Cs2LaGdS4 (P-3m1, trigonal) by r²SCAN+rVV10 => Cs 5p orbital occupancy per atom 6.0, mean energy of the filled cesium 5p states measured from the valence band edge -7.70 eV, La 5d orbital occupancy per atom 1.7, La 4f orbital occupancy per atom 0.2, mean energy of the filled lanthanum 4f states measured from the valence band edge -0.64 eV, Gd 5d orbital occupancy per atom 1.7
InBr3 (C2/m, monoclinic) by HSE => theoretical band gap 3.96 eV
SrPd2SnP (P4/nmm, tetragonal) by r²SCAN => Pd 4d orbital occupancy per atom 9.3, barycentre of the filled part of the Pd 4d band referenced to the Fermi energy -3.44 eV, Sn 5s orbital occupancy per atom 1.4, barycentre of the filled part of the Sn 5s band referenced to the Fermi energy -7.62 eV, Sn 5p orbital occupancy per atom 2.9, barycentre of the filled part of the Sn 5p band referenced to the Fermi energy -3.22 eV
CrNb6O4 (I4mm, tetragonal), u: 5.7, double counting: following, bands: pbesol, kelvin: 600 by PBEsol+DMFT at 600 K with U = 5.7 eV => percentage of magnetic-ion-derived states at the poorer edge of the DMFT gap E_g, reported as 0 if E_g is zero or set by a wide band 0.00 %
CaY2ZrO6 (R3, rhombohedral) by r²SCAN => unit-cell parameter a 5.707 angstrom, c lattice constant 14.95 angstrom
Ni2RhSe2 (P-1, triclinic) by r²SCAN => minimum nickel–selenium bond distance d_min 2.29 angstrom, minimum rhodium–selenium bond distance d_min 2.43 angstrom
Ca3Cu2Zn9 (Immm, orthorhombic) by r²SCAN => width of the hyperbolic region 0.00 eV, average interband ε₂ between 800 and 2500 nm 50
4H-SiC, Ta at an interstitial site (Ta_i), in the growth that favours it most by r²SCAN with HSE06 band edges => defect formation enthalpy with the Fermi energy at midgap 10.61 eV
BaSr6Au3 (P21/m, monoclinic) by r²SCAN => cohesive energy 2.78 eV atom⁻¹, mass density 4.92 g/cm^3, formation energy with SOC -0.478 eV atom⁻¹
Sr2LaScO5 (P1) by r²SCAN => net magnetic moment μ 0.00 μB per atom
MgZr4Pd5 (P4/mmm, tetragonal) by r²SCAN => free-carrier plasma frequency 5.20 eV, rms Fermi velocity ⟨v_F²⟩^(1/2) 4.63 ×10⁵ m/s, product of electrical resistivity ρ and carrier mean free path λ 9.04 ×10⁻¹⁶ Ω m², minimum plasma frequency 4.34 eV, highest plasma frequency ω_p in any direction 5.58 eV, ρ × λ (best axis) 7.76 ×10⁻¹⁶ Ω m²
NH3 (P213) by r²SCAN+rVV10 => averaged N self-IFC 767 N/m, averaged H self-IFC 267 N/m
PtB (I4/mmm), (100) surface, 3.8 Å film by TM => theoretical band gap 0.00 eV
V2WPd (Cmmm, orthorhombic) by r²SCAN => abs. cross section per particle volume (small sphere in water, 400–700 nm) 11 μm²/μm³, abs. cross section per particle volume (small sphere in water, 700–1350 nm) 3.9 μm²/μm³
CuAgAu4 (Cmmm, orthorhombic) by r²SCAN => ε″ (interband, 0.5 eV) 38, ε″ (interband, 0.75 eV) 38, ε″ (interband, 1 eV) 12, ε″ (interband, 1.25 eV) 5.8, ε″ (interband, 1.5 eV) 3.4, ε″ (interband, 2 eV) 5.2
L10 FeNi (P4/mmm, tetragonal), +2.4% uniaxial strain along [001] by PET-OMat-S (machine-learned potential) => atomic volume 11.3 Å3/atom; vs expt.: unstrained FeNi (P4/mmm): volume = 11.49 Å³/atom (diffraction)
CaLa2PtO6 (P21/c, monoclinic), at 300 K by r²SCAN => κ_L along a 3.5 W m⁻¹ K⁻¹, b-axis lattice thermal conductivity 3.3 W m⁻¹ K⁻¹, phonon thermal conductivity parallel to c 3.4 W m⁻¹ K⁻¹
ordered Cd0.75Zn0.25Se (P-43m, cubic), at 300 K by r²SCAN+rVV10 => median phonon MFP for thermal transport 99 nm, median group speed of heat-conducting phonon modes 1.8 km/s, thermal-conductivity-weighted median phonon lifetime 61 ps
gamma-CuI by HSE => theoretical smallest direct gap 2.72 eV; vs expt.: band gap = 3.0 eV
Mg3Y3IrPt2 (10-10) (P-62m, hexagonal), 18.9 Å film by HISS => work function φ 3.10 eV
TaO (Pm-3m) by r²SCAN => λ_dip (reflectance) 740 nm, reflectance at the local minimum of the reflection spectrum 44 %
C15H23AlSi (P-1, triclinic) by r²SCAN+rVV10 => effective mass of holes in a direction inclined at 14° to [1−10] 2.1 m_e, effective mass of holes in a direction inclined at 9° to [111] 7.0 m_e, effective mass of holes in a direction inclined at 7° to [11−1] 12 m_e
R-3m LaCuO2(01-12) on Fd-3m Ge(100) by r²SCAN+rVV10 with HSE06 band edges => valence band discontinuity ΔE_v (positive if higher in LaCuO2) -2.33 eV, conduction band discontinuity ΔE_c (positive if higher in LaCuO2) 0.812 eV
Bi2WO6 (Aea2, orthorhombic) by r²SCAN => E_f -1.84 eV atom⁻¹; vs expt.: Bi2WO6 (Pca21): formation enthalpy = -1441 kJ/mol (oxide-melt solution calorimetry)